ZrCoZnIn (F-43m) by DFT-r2SCAN -> volume 16 Å³/atom
Cu3Ru4O12 (Im-3) by DFT-r2SCAN -> mean spins with what they induce (Cu) 0.45 μB, mean spins with what they induce (Ru) 2.08 μB
rhombohedral CsNdO₂ (R-3m), P = 4 GPa by DFT-PBEsol -> volume 18 Å³/atom; vs observed: CsNdO2 (P63/mmc) at ambient pressure: volume = 20.03 Å³/atom (diffraction)
tetragonal BaPdZnGe₂ (I-4m2) by DFT-r2SCAN -> shear modulus 32.9 GPa, Young's modulus 85.1 GPa, Poisson ratio 0.29, density 7.07 g/cm³, hydrostatic bulk modulus 68.1 GPa, universal anisotropy index 0.26
C12H17ClN4O (P-1) by r2SCAN+rVV10 -> hole mass (at 11° from a) 2.0 m_e, hole mass (at 12° from the normal to the ab plane) 8.0 m_e, hole mass (at 2° from the normal to the ac plane) 41 m_e
alpha-quartz SiO₂ (P3₂21), oxygen self-interstitial paired with a sulfur substitutional on oxygen by DFT-HSE06 -> transition level above valence band (+1/0) 2.37 eV, transition level below conduction band (+1/0) 5.42 eV, transition level above valence band (0/-2) 5.24 eV, transition level below conduction band (0/-2) 2.54 eV
tetragonal WAu₂Ag (P4/mmm) by DFT-HSE06 -> lowest optical phonon at the zone centre (negative if imaginary) 70.42 cm⁻¹
Ge2SeS (P21/m), Ga on Ge's site, site 2e at 0.36 0.25 0.88, in the growth that favours it most by r2SCAN+rVV10 with HSE06 band edges -> formation energy with Fermi level at valence band top (charge 0) 1.10 eV, formation energy with Fermi level at valence band top (charge -1) 1.57 eV
monoclinic Hf₄NiCuP₂ (Pm) by DFT-r2SCAN -> states at the Fermi level per eV per atom of its element (Hf 5d) 0.87, states at the Fermi level per eV per atom of its element (Ni 3d) 0.67, states at the Fermi level per eV per atom of its element (Cu 3d) 0.17, states at the Fermi level per eV per atom of its element (P 3p) 0.075
tetragonal VFeCoRh (I-4m2) by DFT-r2SCAN -> site moments (V) -1.33 μB, site moments (Fe) 2.87 μB, site moments (Co) 1.81 μB, site moments (Rh) 0.37 μB
geikielite (MgTiO3) (R-3), (10-14) surface by r2SCAN+U -> surface ionization energy 7.2 eV
monoclinic CaAuScSe₃ (P2₁/m), electron transport by HSE06 + spin-orbit coupling -> Seebeck coefficient at 600 K (doping 1e+18 per cm³) -39 μV/K, Seebeck coefficient at 600 K (doping 1e+19 per cm³) -189 μV/K, Seebeck coefficient at 600 K (doping 1e+20 per cm³) -112 μV/K
cubic Laves phase GdIr₂ by DFT-r2SCAN -> formation energy -0.8 eV/atom; vs observed: formation enthalpy = -210 kJ/mol (powder, direct synthesis calorimetry)
orthorhombic Ag₂CdSnTe₂Se₂ (Fmm2) by DFT-HSE06 -> theoretical least direct gap 0.41 eV, theoretical band gap with spin-orbit coupling 0.32 eV, theoretical least direct gap with spin-orbit coupling 0.32 eV
orthorhombic ZrGe (Cmcm) by r2SCAN+rVV10 -> formation energy -0.9 eV/atom
tetragonal Ni₅Rh₄ (I4/mmm) by DFT-r2SCAN -> volume 12 Å³/atom
orthorhombic Si₂ON₂ (Cmc2₁), copper substitutional on silicon, in the growth regime where the defect forms most readily by r2SCAN with HSE06 band edges -> formation energy with Fermi level at valence band top (charge +1) 6.53 eV, formation energy with Fermi level at valence band top (charge 0) 7.01 eV, formation energy with Fermi level at valence band top (charge -1) 8.68 eV, formation energy with Fermi level at valence band top (charge -2) 11.80 eV, formation energy with Fermi level at valence band top (charge -3) 17.33 eV
cubic CaTiO₃ (Pm-3m) by r2SCAN+D4 -> formation energy -3.4 eV/atom; vs observed: CaTiO3 (Pnma): formation enthalpy = -1660.6 kJ/mol (298 K)
tetragonal La₂NiAu₃Ge₄ (P-4m2) by DFT-r2SCAN -> interband ε2 (3 eV) 12, interband ε2 (5 eV) 8.5
orthorhombic Gd₃VO₇ (C222₁) by DFT-r2SCAN (remark: has imaginary modes; without LO-TO splitting) -> highest zone-center phonon frequency 786 cm-1
monoclinic IrPd₂Pt₆ (C2/m) by DFT-r2SCAN -> spin polarisation at Fermi level -3 %
cubic VRuRhGa (F-43m) by r2SCAN + spin-orbit coupling -> orbital moments (spins along a, V) -0.003 μB, orbital moments (spins along a, Ru) 0.015 μB, orbital moments (spins along a, Rh) -0.012 μB
tetragonal Ba₂Pt₄NiGe₃ (P-4m2), neutral platinum monovacancy (site 1 of 3), 30-atom cell, chemical potentials of the pure elements by DFT-r2SCAN -> formation energy 1.4 eV
orthorhombic Ag₂AuPS₄ (Fmm2), holes in the valence band by HSE06 + spin-orbit coupling -> highest power factor over relaxation time (300 K) 15 ×10¹⁰ W/(m K² s), highest power factor over relaxation time (600 K) 32 ×10¹⁰ W/(m K² s), highest power factor over relaxation time (900 K) 42 ×10¹⁰ W/(m K² s)